First-principles data

Task: estimate the HSE06+SOC result for free holes in monoclinic ordered YAgTe0.5Se1.5 [Cm, monoclinic].
Answer: thermopower at 300 K for a doping level of 1e+18 cm⁻³ 381 μV K⁻¹, thermopower at 300 K for a doping level of 1e+19 cm⁻³ 194 μV K⁻¹ and thermopower at 300 K for a doping level of 1e+20 cm⁻³ 63 μV K⁻¹

Task: estimate the r2SCAN+rVV10 with HSE06 band edges result for Sr on Ag's site in AgCu2TaSe4 [P-42m] (in the growth that favours it most).
Answer: defect formation energy with E_F halfway between the VBM and CBM 2.19 eV

Q: What does DFT-r2SCAN give for Ti3MoPd2 [Cmmm]?
A: The enthalpy of formation is -0.46 eV/atom.

Q: What does GFN1-xTB (tight binding) give for monoclinic ordered Ge2.5Si1.5C3 [Cm, monoclinic] (biaxial ε_∥ = +1%, (001) plane)?
A: The density of states within about 0.4 eV of the Fermi energy is 0.094 states/eV per atom.

Q: What does DFT-r2SCAN give for tetragonal UNi2Si2 [I4/mmm, tetragonal]?
A: The cell volume per atom is 14.9 Å³ per atom.
As measured, UNi2Si2 (I4/mmm) has a volume of 15.01 Å³/atom (diffraction).

Q: What does DFT-r2SCAN give for the (0001) face of hexagonal PrVGe3 [P63/mmc, hexagonal] (top layer PrGe3, then V and, on the other side, top layer V, then PrGe3)?
A: The avg. surface energy γ_s is 1.27 J m-2 and the mean tensile surface stress τ (in-plane average) is -0.1 N/m.

Task: estimate the DFT-HSE06 result for orthorhombic Ga3PSe3 [Pmn21, orthorhombic] (remark: or more).
Answer: HSE06 hole effective mass along the heaviest direction 50 mₑ

Q: What does DFT-r2SCAN give for orthorhombic Cm4NiRh3 [Pmm2, orthorhombic]?
A: The total magnetic moment is 0.00 μB per formula unit.

Task: estimate the DFT-HSE06 result for trigonal LaPtSbO6 [P-31m, trigonal].
Answer: enthalpy of formation -1.83 eV/atom

Task: estimate the r2SCAN+rVV10 result for rhombohedral PaHTeS [R3m, rhombohedral].
Answer: electric field gradient V_zz at Pa 21.8 ×10²¹ V/m², electric field gradient asymmetry η at the protactinium nucleus 0.00, electric field gradient V_zz at H -0.54 ×10²¹ V/m², electric field gradient asymmetry η at the hydrogen nucleus 0.00, H quadrupolar coupling constant C_Q (absolute value) 0.038 MHz and frequency of the uppermost H NQR line 0.028 MHz

Task: estimate the r2SCAN+rVV10 result for rhombohedral Na3Ag3MgBr8 [R-3m, rhombohedral].
Answer: cell volume per atom 25.8 Å³ per atom

Task: estimate the DFT-r2SCAN result for tetragonal Ti5Zn4Ga [P4/mmm, tetragonal].
Answer: μ_0M_s 0.21 T and spin polarisation at the Fermi level 2 %

Q: What does PBEsol+DMFT give for YMn2Ge2 [I4/mmm]?
A: The maximum dynamically screened moment of a d shell in the paramagnetic state is 2.203 μB and the largest instantaneous d-electron local moment is 2.779 μB.

Q: What does DFT-PBEsol give for tetragonal LuScCu2O2Te2 [P4mm, tetragonal]?
A: The bulk modulus B_0 is 89 GPa.

Task: estimate the r2SCAN+rVV10 result for Cs2LiRuBr6 [P-3m1].
Answer: energy above hull (E_hull) 0.0 meV per atom, E_coh per atom 3.26 eV/atom and density 4.68 g/cm^3

Q: What does DFT-r2SCAN give for orthorhombic Y2MnS4 [Cmc21, orthorhombic]?
A: The 44 component of the elastic stiffness tensor in Voigt notation is 39.9 GPa, the 55 component of the elastic stiffness tensor in Voigt notation is 23.5 GPa and the 66 component of the elastic stiffness tensor in Voigt notation is 37.8 GPa.

Q: What does DFT-PBEsol give for cubic Be4IrAl [F-43m, cubic]?
A: The theoretical min. direct gap is 1.047 eV.

Task: estimate the DFT-HSE06 result for the random-alloy phase of Gd2Sn0.5Ru1.5O7 [Fd-3m, cubic].
Answer: theoretical VBM–CBM gap 1.88 eV

Q: What does DFT-r2SCAN give for antiperovskite Mn3AgN [Pm-3m]?
A: The reflectance at a wavelength of 450 nm is 48 %, the reflectance at a wavelength of 550 nm is 45 %, the reflectance at a wavelength of 633 nm is 47 % and the reflectance at a wavelength of 650 nm is 47 %.

Task: estimate the DFT-r2SCAN result for orthorhombic cerium monosilicide (CeSi) [Pnma, orthorhombic].
Answer: σ_abs/V for a small spherical nanoparticle in water at λ = 400–700 nm 13 μm²/μm³ and σ_abs/V for a small spherical nanoparticle in water at λ = 700–1350 nm 6.1 μm²/μm³

Q: What does DFT-r2SCAN give for Sr2TiSi2O8 [P4bm]?
A: The average Bader volume of Sr is 18.1 Å3, the average Bader volume of Ti is 7.6 Å3, the average Bader volume of Si is 2.8 Å3 and the average Bader volume of O is 16.0 Å3.

Q: What does DFT-r2SCAN give for tetragonal Ca2MgPd5Ga2 [P4/mbm, tetragonal]?
A: The ρλ along the worst axis is 25.4 ×10⁻¹⁶ Ω m².

Task: estimate the DFT-r2SCAN result for the (021) face of monoclinic Cs13LiMgGe16 [P21/c, monoclinic] (remark: may be polar).
Answer: γ_surf 0.26 J m-2

Task: estimate the PET-OMat-S (machine-learned potential) result for In3GaSbAs3 [P3m1].
Answer: lowest optical-branch frequency at the BZ center (negative for an imaginary mode) 21.88 cm^-1

Task: estimate the DFT-r2SCAN result for the (010) face of orthorhombic Sc2Ir3Ge5 [Ibam, orthorhombic].
Answer: γ_surf 1.17 J m-2

Task: estimate the DFT-r2SCAN result for monoclinic MgHf2Zr3N6 [C2/m, monoclinic].
Answer: free-carrier plasma energy without interband screening 5.64 eV, minimum Drude plasma frequency over polarization directions 4.82 eV, position of the lowest plasmon resonance 2.80 eV, spectral width of the transmission window above the plasmon 0.00 eV, −ε_1/ε_2 at 633 nm 2.4 and α_s (opaque sample) 31 %

Task: estimate the DFT-r2SCAN result for rhombohedral Sr14Al8Ge3 [R-3, rhombohedral].
Answer: energy above hull (E_hull) 0.0 meV per atom, E_coh per atom 3.03 eV/atom and density 3.32 g/cm^3

Q: What does DFT-r2SCAN give for hexagonal Ti3NiRh2Ga3 [P-62m, hexagonal]?
A: The CIELAB lightness L* is 79, the CIELAB a* is 1, the CIE 1976 b* coordinate is -1 and the C*_ab is 1.

Q: What does r2SCAN+rVV10 give for Na6CdBr2Cl6 [Fm-3m]?
A: The electric field gradient V_zz at Cl is 4.05 ×10²¹ V/m², the electric field gradient asymmetry η at the chlorine nucleus is 0.00, the Cl quadrupolar coupling constant C_Q (absolute value) is 8.00 MHz and the frequency of the uppermost Cl NQR line is 4.00 MHz.

Task: estimate the DFT-r2SCAN result for CaMnAl4 [Pmma].
Answer: electron occupation of the 3d subshell per manganese atom 6.0, centroid of the occupied Mn 3d PDOS (E_F = 0) -2.34 eV, electron occupation of the 3p subshell per aluminum atom 2.4 and centroid of the occupied Al 3p PDOS (E_F = 0) -3.19 eV

Q: What does DFT-r2SCAN give for tetragonal MgAg5Sb [P4/mmm, tetragonal]?
A: The average Bader volume of Mg is 6.2 Å3, the average Bader volume of Ag is 21.2 Å3 and the average Bader volume of Sb is 27.1 Å3.

Task: estimate the DFT-r2SCAN result for Cd3In2GaP3Se3 [Cm] (at 1 GPa).
Answer: lowest optical-branch frequency at the BZ center (negative for an imaginary mode) 43.77 cm^-1